Computed values

DFT-r2SCAN run on V12O29(100) surface (C2/m, no. 12), terminated by half a plane of O over O and O finished: work function Φ = 7.38 eV
DFT-r2SCAN run on Zr4Bi2AsP (P-3m1) finished: main component V_zz of the EFG tensor at Bi = -14.0 ×10²¹ V/m², η_Q(Bi) = 0.00, magnitude of the Bi quadrupole coupling constant = 143 MHz, maximum bismuth nuclear quadrupole resonance (NQR) frequency = 23.8 MHz, main component V_zz of the EFG tensor at As = 1.15 ×10²¹ V/m², η_Q(As) = 0.00
r2SCAN+rVV10 run on AlGeTe3 (P-31m, no. 162), calculated at 300 K finished: lattice thermal conductivity κ_L of an individual 100 nm crystallite along the a axis = 3.3 W/m·K, lattice thermal conductivity κ_L of an individual 100 nm crystallite along the b axis = 3.3 W/m·K, κ_L ∥ c (within one 100 nm grain) = 0.51 W/m·K
r2SCAN+rVV10 with HSE06 band edges run on P-421m BaSe3(101)/Fm-3m BaF2(111) heterointerface, fit 2 finished: ΔE_v (BaSe3 relative to BaF2) = 4.14 eV, ΔE_c (BaSe3 relative to BaF2) = -2.84 eV
DFT-HSE06 run on ScInW2O8 (P-3m1), (01-12) surface, ending in O over O, from the bulk band edges finished: CBM depth below vacuum = 3.15 eV
r2SCAN+rVV10 run on Fm-3m Au(100)/I-4 ZnGa2Te4(100) finished: shortest interatomic distance across the interface = 2.54 Å, interface dipole barrier = -0.0909 eV
r2SCAN+U run on ScFeF5 (P21/c, no. 14) finished: Bader partial charge averaged over Fe sites = 1.62 e, Bader partial charge averaged over Sc sites = 2.27 e, Bader partial charge averaged over F sites = -0.78 e
r2SCAN+rVV10 run on KLiSeCl6 (P312) finished: energy separation between the two highest valence bands = 0.23 eV
DFT-r2SCAN run on Al2Ga3Sr3 (Cmcm, no. 63) finished: average Bader volume of Sr = 21.0 Å3, average Bader volume of Ga = 33.1 Å3, average Bader volume of Al = 21.7 Å3
DFT-r2SCAN run on Pt3PdFe2 (Fddd, no. 70) finished: cell volume per atom = 14.4 A^3/atom
rVV10 run on alpha-Bi2SeO5 (Aem2, no. 39) finished: compression modulus = 53 GPa
DFT-HSE06 run on Ba2GeTe2Se2 (P21/m, no. 11), Te vacancy (V_Te), Wyck. 2e, frac. coords [0.61, 0.25, 0.91] (remark: further charges may be stable) finished: (+/0) charge transition level above the VBM = 0.18 eV, (+/0) charge transition level below the CBM = 1.37 eV
DFT-r2SCAN run on P2Te2O9 (Cc, no. 9) finished: cell volume per atom = 13.2 A^3/atom [lab value: volume = 13.21 Å³/atom (298 K, diffraction)]
r2SCAN+SOC run on Tb2Ba3O5Cl2 (I4/mmm, no. 139), electrons as charge carriers finished: thermopower at 600 K for a doping level of 1e+18 cm⁻³ = -540 uV/K, thermopower at 600 K for a doping level of 1e+19 cm⁻³ = -344 uV/K, thermopower at 600 K for a doping level of 1e+20 cm⁻³ = -158 uV/K, thermopower at 600 K for a doping level of 1e+21 cm⁻³ = -48 uV/K
DFT-r2SCAN run on InAu6Ba2Si (R-3m, no. 166) finished: lightness (L*) = 80, a* coordinate in CIELAB color space = 2, b* (CIELAB color) = 8, chroma C* = 8
DFT-r2SCAN run on V2MgK2O7 (P42/mnm, no. 136) (remark: without LO-TO splitting) finished: maximum zone-center phonon frequency (no LO-TO splitting) = 1002 cm-1
r2SCAN+rVV10 run on AlNaCs2P2 (Ibam, no. 72) finished: energy above hull (E_hull) = 0.0 meV/atom, E_coh = 2.98 eV per atom, mass density = 3.68 g/cc
r2SCAN+rVV10 run on HfCu2Ba2Se5 (C2/m, no. 12) finished: band gap pressure coefficient = -38.2 meV/GPa, computed slope of E_g versus the natural logarithm of volume = 2.03 eV, computed derivative of the smallest direct gap with respect to ln V = 1.46 eV, modulus of hydrostatic compression = 53.0 GPa
PBEsol+DMFT run on Y2MnSe4 (I41/amd), In substituting for Mn, 1 in 4 finished: highest long-lived on-site d-electron moment in the paramagnetic (PM) phase = 4.818 μB, largest unscreened (instantaneous) d-shell local moment = 4.837 μB
MACE-MPA-0 (machine-learned potential) run on B19 VPt (Pmma), +1.2% uniaxial strain along [100] finished: strain-induced change in total energy = 1.951 meV/atom, stress along the uniaxial loading direction (positive for tension) = 3.619 GPa
DFT-r2SCAN run on Hf7CaSrO16 (R3, no. 146) finished: mass density = 8.78 g/cc, decomposition energy (negative if stable) = 5 meV/atom, E_coh = 7.49 eV per atom
r2SCAN+SOC run on C18H15ClO4 (P21, no. 4) finished: valence-band spin-splitting energy = 0.00 meV, conduction-electron spin splitting = 0.00 meV
PET-OMat-S (machine-learned potential) run on Al2InY (P4/mmm, no. 123) finished: cell volume per atom = 21.3 A^3/atom
DFT-r2SCAN run on InCu2Ge (P21/m, no. 11) finished: ΔE_f = 0.04 eV per atom